Q: What does r2SCAN give for O4 Sn1 Zr1 [Cmmm, no. 65]?
A: The centroid of the Zr-projected phonon DOS is 222 1/cm, the centroid of the Sn-projected phonon DOS is 209 1/cm and the centroid of the O-projected phonon DOS is 443 1/cm.

Q: What does HSEsol give for CaFeC [P4/nmm]?
A: The electronic DOS in a window of about ±0.2 eV centered on the Fermi energy is 0.241 states/eV per atom.

Q: What does r2SCAN give for Sr2Pd3AlSn4 [P-4m2]?
A: The ⟨V_Bader⟩(Sr) is 19.6 Å³, the ⟨V_Bader⟩(Pd) is 24.6 Å³, the ⟨V_Bader⟩(Al) is 14.0 Å³ and the ⟨V_Bader⟩(Sn) is 26.9 Å³.

Task: estimate the r2SCAN result for Ag2 F5 Rh1 [Cmcm, no. 63].
Answer: frequency of the strongest IR mode 489 1/cm, intensity of the strongest infrared line 579 km/mol, infrared intensity sum 1733 km/mol and max. polar LO freq. 565 1/cm

Q: What does r2SCAN give for As1 B2 P1 [P-4m2, no. 115] (under 16 GPa)?
A: The wavenumber of the lowest-lying optical phonon at the Brillouin zone centre (negative if imaginary) is 258.7 1/cm, the mean electronic dielectric constant ε∞ is 8.973 and the n∞ (orientational average) is 2.995.

Q: What does r²SCAN+U give for Br6 Ca1 Na1 Pu1 [P-31c, no. 163]?
A: The number of electrons in occupied 6d states per Pu atom is 1.9, the number of electrons in occupied 5f states per Pu atom is 5.2, the DOS-weighted average of E − E_VBM over occupied Pu 5f states is -0.57 eV, the number of electrons in occupied 4p states per Br atom is 5.5 and the DOS-weighted average of E − E_VBM over occupied Br 4p states is -2.01 eV.

Q: What does HSE06+SOC give for hole carriers in Ca1 O6 Pd1 Te1 [P-31c, no. 163] (remark: The holes are so heavy that they may hop rather than move in bands, which the calculation assumes)?
A: The (S²σ/τ)_max at T = 300 K is 13 ×10¹⁰ W/(m K² s), the (S²σ/τ)_max at T = 600 K is 19 ×10¹⁰ W/(m K² s) and the (S²σ/τ)_max at T = 900 K is 20 ×10¹⁰ W/(m K² s).

Task: estimate the r²SCAN shifted to the HSE06 gap result for Al1 Ba2 Eu1 O5 [P21, no. 4].
Answer: lowest photon energy with direct absorption coefficient α_dir ≥ 1 μm⁻¹ 3.58 eV, computed absorption onset energy minus bandgap 0.01 eV, lowest photon energy with direct absorption coefficient α_dir ≥ 10 μm⁻¹ 3.60 eV, coefficient of direct absorption for 589 nm light 0.00 per μm and limiting efficiency of a 0.5-micrometre-thick solar cell based on the direct absorption spectrum 0.9 %

Q: What does r2SCAN give for Ga3 Mo2 Zn9 [P-3m1, no. 164]?
A: The mean atoms-in-molecules (AIM) charge on Mo is 0.14 e, the mean atoms-in-molecules (AIM) charge on Zn is 0.00 e and the mean atoms-in-molecules (AIM) charge on Ga is -0.08 e.

Task: estimate the HSE06 result for the 3d5/2 core orbital of germanium in Ge4 S1 Se3 [P-1, no. 2].
Answer: binding energy with respect to the top of the valence band 29.28 eV

Task: estimate the r2SCAN result for a neutral Ga vacancy (V_Ga) in Al1 As8 Ga7 [F-43m, no. 216] (4a site (0, 0, 0), Ga-rich conditions).
Answer: E_f (unrelaxed) 4.06 eV

Q: What does PET-OMat-S (machine-learned potential) give for Ge1 Sn1 [P3m1, no. 156] (under 4.5 GPa)?
A: The volume per atom is 27.8 Å^3/atom.

Q: What does r²SCAN+rVV10 give for Bi7 Cs3 Se12 [Cm, no. 8]?
A: The elastic tensor component C46 is -2.3 GPa.

Q: What does r2SCAN give for a Ga vacancy complexed with Mn at the Ga position (V_Ga–Mn_Ga) in gallium nitride?
A: The pair binding energy for (Mn_Ga–V_Ga)²⁺ from Mn_Ga⁺ + V_Ga⁺ (positive means attraction) is 1.12 eV, the pair binding energy for (Mn_Ga–V_Ga)⁺ from Mn_Ga⁺ + V_Ga⁰ (positive means attraction) is 1.25 eV, the pair binding energy for (Mn_Ga–V_Ga)⁰ from Mn_Ga⁰ + V_Ga⁰ (positive means attraction) is 1.42 eV, the pair binding energy for (Mn_Ga–V_Ga)⁻ from Mn_Ga⁰ + V_Ga⁻ (positive means attraction) is 1.31 eV, the pair binding energy for (Mn_Ga–V_Ga)²⁻ from Mn_Ga⁻ + V_Ga⁻ (positive means attraction) is 1.17 eV and the pair binding energy for (Mn_Ga–V_Ga)³⁻ from Mn_Ga⁻ + V_Ga²⁻ (positive means attraction) is 0.35 eV.

Q: What does r²SCAN shifted to the HSE06 gap give for Hf2 N3 Na1 [Cmcm, no. 63]?
A: The refractive index na at 589 nm is 2.56, the real part of the refractive index for E ∥ b at 589 nm is 2.44 and the real part of the refractive index for E ∥ c at 589 nm is 2.81.

Task: estimate the HSE06 result for cubic Mn3B7O13Cl.
Answer: maximum absolute site-projected moment within Mn spheres 4.22 Bohr magnetons

Q: What does SCAN+rVV10 give for Al3 Fe6 Si2 V1 [Cmmm, no. 65] (under uniaxial strain of +0.8% in the [001] direction)?
A: The electronic DOS in a window of about ±0.4 eV centered on the Fermi energy is 0.675 states/eV per atom.

Task: estimate the r2SCAN result for C6 La2 Y1 [C2/m, no. 12].
Answer: ⟨V_Bader⟩(La) 20.4 Å³, ⟨V_Bader⟩(Y) 14.1 Å³ and ⟨V_Bader⟩(C) 14.9 Å³

Experiment gives unstrained AgAlTe2 (I-42d) a volume of 29.31 Å³/atom (diffraction).
Q: What does HSE06 give for silver aluminum telluride [Pmn21, no. 31] ((100) plane strained biaxially by +0.8%)?
A: The volume per atom is 31.4 Å^3/atom.

Task: estimate the r²SCAN+SOC result for Cu1 Ni9 Ti2 [P4/mmm, no. 123].
Answer: spin magnetisation 0.17 T

Q: What does r2SCAN give for F1 La1 O3 Si1 [P-62c, no. 190] (300 K)?
A: The a-axis κph within one 100 nm crystallite is 1.6 W/mK, the lattice contribution to the thermal conductivity along b within one grain of size 100 nm is 1.6 W/mK and the grain-interior phonon thermal conductivity parallel to c at 100 nm grain size is 1.7 W/mK.

Q: What does r2SCAN give for Ag1 B2 Cu1 F8 [P-3m1, no. 164]?
A: The volume per atom is 13.2 Å^3/atom.

Task: estimate the PBEsol result for Ba1 Ga1 Si2 Zn1 [I-4m2, no. 119].
Answer: resistivity ρ at 300 K 16.6 μΩ cm

Task: estimate the HSE06 result for AgMnIrO6 [P-31c].
Answer: computed Eg 0.00 eV

Q: What does r²SCAN+rVV10 give for Ag2 Rb1 Te6 Y3 [C2/m, no. 12]?
A: The volume per atom is 34.8 Å^3/atom.

Q: What does r²SCAN+SOC give for electrons in the conduction band of Ag1 Ba1 F6 Rh1 [P312, no. 149] (remark: The electrons are so heavy that they may hop rather than move in bands, which the calculation assumes)?
A: The thermopower at 900 K for a doping level of 1e+18 cm⁻³ is -836 uV/K, the thermopower at 900 K for a doping level of 1e+19 cm⁻³ is -637 uV/K, the thermopower at 900 K for a doping level of 1e+20 cm⁻³ is -439 uV/K and the thermopower at 900 K for a doping level of 1e+21 cm⁻³ is -238 uV/K.

Q: What does r²SCAN+rVV10 give for Ge2 Se6 Tl3 U1 [C2/m, no. 12]?
A: The electric field gradient Vzz at Ge is -1.12 ×10²¹ V/m², the Ge-site field-gradient asymmetry parameter is 0.28, the modulus of the germanium nuclear quadrupole coupling e²Qq/h is 5.31 MHz and the highest-frequency Ge NQR line is 0.879 MHz.

Q: What does PBEsol+DMFT give for Y2NiAg [Amm2]?
A: The maximum long-time d-shell magnetic moment in the paramagnetic phase is 0.044 Bohr magnetons, the largest instantaneous d-shell moment m_inst is 0.997 Bohr magnetons and the quasiparticle mass renormalization is 1.068.

Q: What does PBEsol give for In6NP4As [R3] (-2% biaxial strain in the (0001) plane)?
A: The wavenumber of the lowest-lying optical phonon at the Brillouin zone centre (negative if imaginary) is 48.47 1/cm.

Task: estimate the r2SCAN result for Au1 N1 Np1 [P4/nmm, no. 129].
Answer: density of states at the Fermi energy including spin-orbit interaction 0.46 per eV per atom

Q: What does r²SCAN+rVV10 give for Cd1 Ge1 Pb2 Te4 [R-3m, no. 166]?
A: The density ρ is 7.57 g cm⁻³, the energy relative to competing phases is 54 meV per atom and the E_coh is 3.04 eV/atom.

Task: estimate the r²SCAN+SOC result for hole carriers in Cl3 Hg1 Tl1 [Pnma, no. 62].
Answer: thermopower at 300 K for a doping level of 1e+18 cm⁻³ 622 uV/K, thermopower at 300 K for a doping level of 1e+19 cm⁻³ 424 uV/K, thermopower at 300 K for a doping level of 1e+20 cm⁻³ 228 uV/K and thermopower at 300 K for a doping level of 1e+21 cm⁻³ 74 uV/K